DFT results

VMo2MnB8 (R3m) / GGA-PBEsol / volume 8.2 Å³/atom
Au3Zn (P4/mmm) / HSE12 / volume 16.7 Å³/atom; vs experiment: Au3Zn (Cmce): volume 16.26 Å³/atom (diffraction)
Fe2ScVO6 (R3) / r2SCAN+U / energy above competing phases 30 meV/atom
C13H11CuNO4 (Cc) / HSE / sizes of the largest moments within atomic spheres (Cu) 0.73 μB